Computed values

Calculations on monoclinic TiClBr3 (#9) with r2SCAN+D3(BJ) yield a lowest zone-center optical phonon frequency (negative if imaginary) of 31.36 cm^-1.
Calculations on hexagonal Hf2V3Fe (#194) with r2SCAN meta-GGA yield a D(EF) with spin-orbit interaction of 0.78 per eV per atom and an E_coh (SOC) of 5.19 eV per atom.
Calculations on Nb7B6C3 (Cmmm) with r2SCAN meta-GGA yield a volume of 11 Å³/atom. Experiment gives it a volume of 10.53 Å³/atom (diffraction).
With r2SCAN meta-GGA, we obtain for trigonal NaAgIrF6 (#163) a Vzz(F) of 17.8 ×10²¹ V/m² and a η of the EFG at F of 0.23.
Calculations on Ge2Sn7C (R3m) with HSE06 hybrid DFT yield a volume of 29 Å³/atom.
With an optimally tuned hybrid, we obtain for trigonal CaMg2P2 (#164) a calculated bandgap energy of 2.4 eV.
Calculations on trigonal K3Y(AsO4)2 (#164) with r2SCAN meta-GGA yield an electron effective mass of 0.49 m0.
With r2SCAN+rVV10, we obtain for C33H24N4 (P1) a NN C–H separation of 1.08 Å, a NN C–N separation of 1.28 Å and a first-neighbor distance r(C–C) of 1.36 Å.
Calculations on Ta on Nd's site in Sr2NdTaO6 (P21/c) (in the growth that favours it most) with r2SCAN with HSE06 band edges yield a defect formation energy E^f for a mid-gap Fermi level of -2.23 eV.
With r2SCAN+rVV10, we obtain for YVSe4 (P-1) (at 600 K) a κL,a of 1.1 W/(m K), a κ_lat (b axis) of 0.87 W/(m K) and a lattice part of the thermal conductivity along c of 0.41 W/(m K).
With r2SCAN meta-GGA, we obtain for monoclinic Ba8NiAgAu2 (#10) an elastic tensor component C46 of -0.6 GPa.
With r2SCAN+U, we obtain for monoclinic ZnInVO4 (#12) a hull distance of 60 meV per atom and a density of 5.99 g/cc.